Simulation summary

compound & space group & case & experiment & functional & remark & result \\
\hline
RbTh2P3 & P-3m1 & - & - & HSEsol & - & mean atomic volume 29 Å³ per atom \\
wurtzstannite copper zinc tin sulfide & - & at 300 K & - & DFT-r2SCAN & - & phonon frequency at 50% of cumulative κ$_{lat}$ (grain size 100 nm) 52 cm^-1; phonon frequency at 90% of cumulative κ$_{lat}$ (grain size 100 nm) 108 cm^-1 \\
SnZnCa & F$\bar{4}$3m & - & SnZnCa (P63mc): volume 23.86 Å³/atom (diffraction) & HSE12 & - & mean atomic volume 25 Å³ per atom \\
CrGeSbO$_{6}$ & P4$_{2}$nm & - & - & r2SCAN+U & - & net magnetization 0.0 μB/atom \\
C6H3Ag2ClO4S & P21/c & - & - & r2SCAN+rVV10 & - & electron occupation of the 2p subshell per oxygen atom 4.8; occupied O 2p band center relative to the valence band maximum -4.64 eV; electron occupation of the 3p subshell per sulfur atom 1.3; occupied S 3p band center relative to the valence band maximum -7.78 eV; electron occupation of the 3p subshell per chlorine atom 5.1; occupied Cl 3p band center relative to the valence band maximum -3.68 eV \\
SrFeOsO6 & P312 & - & - & DFT-HSE06 & doubtful & net magnetization 0.0 μB/atom \\
Fm-3m Rh2P(100) on P63mc BeO(10-10) & - & - & - & r2SCAN+rVV10 & - & shortest nearest-neighbour distance across the interface 2.18 angstrom; interfacial dipole energy 0.92 eV \\
LiSr2Pd4As3 & P-4m2 & - & - & DFT-r2SCAN & - & absolute value of the nuclear quadrupole coupling constant of strontium 10.6 MHz; frequency of the uppermost Sr NQR line 1.76 MHz \\
UK$_{5}$S$_{5}$ & C2/m & - & - & r2SCAN+rVV10 & - & net magnetization 0.0 μB/atom \\
WMgCa$_{2}$N$_{4}$ & Pmn2$_{1}$ & electrons as charge carriers & - & r2SCAN + spin-orbit coupling & - & S (600 K, doping 1e+18 cm⁻³) -692 uV/K; S (600 K, doping 1e+19 cm⁻³) -494 uV/K; S (600 K, doping 1e+20 cm⁻³) -299 uV/K; S (600 K, doping 1e+21 cm⁻³) -121 uV/K \\
Rh$_{2}$Te$_{3}$ & R$\bar{3}$c & - & - & DFT-r2SCAN & - & density of electronic states at ε$_{F}$ 0.30 per eV per atom \\
Zn$_{5}$CdS$_{4}$Se$_{2}$ & P3m1 & at 0.5 GPa & - & DFT-PBEsol & - & lowest ω$_{opt}$(Γ) (< 0 if imaginary) 30.96 cm^-1; mean electronic dielectric constant ε$_{∞}$ 6.570; static refractive index n(0) averaged over directions 2.563 \\